Simulation summary

| Compound | Space group | System | Theory | Result | measured |
|---|---|---|---|---|---|
| CaLiNa7As | #129 | no spin | PBE | D_calc 1.46 g/cm^3; cohesive energy per atom 1.69 eV/atom; total density of states (TDOS) at EF 0.37 per eV per atom | - |
| potassium tribromide | #58 | - | HSE06 | calculated band gap 3.24 eV | - |
| Sc3MgH6 | P-3m1 | - | r2SCAN | D_calc 2.62 g/cm^3; energy relative to competing phases 29 meV per atom; cohesive energy per atom 3.43 eV/atom; total density of states (TDOS) at EF 0.23 per eV per atom | - |
| beta-hafnium nitride bromide | - | two-dimensional (2D) nanosheet, 1 layer | PET-OMat-S+D3(BJ) (machine-learned potential) | energy of cleavage 0.32 J/m2 | - |
| In3P4H3 | #186 | - | HSE06 | calculated smallest valence-to-conduction band separation at the same k-point 1.95 eV; D_calc 3.70 g/cm^3 | - |
| BiAcBr | #63 | - | r2SCAN+rVV10 | net magnetic moment μ 0.00 μB per atom | - |
| Pb2Mn3O8 | C2/m | - | r2SCAN+U+rVV10 | D_calc 6.96 g/cm^3; energy relative to competing phases -3 meV per atom | - |
| ruthenium aluminide | #221 | on the lattice of NiAl | PBEsol | calculated band gap 0.00 eV | unstrained RuAl (Pm-3m): band gap 0 eV (metallic, no gap) |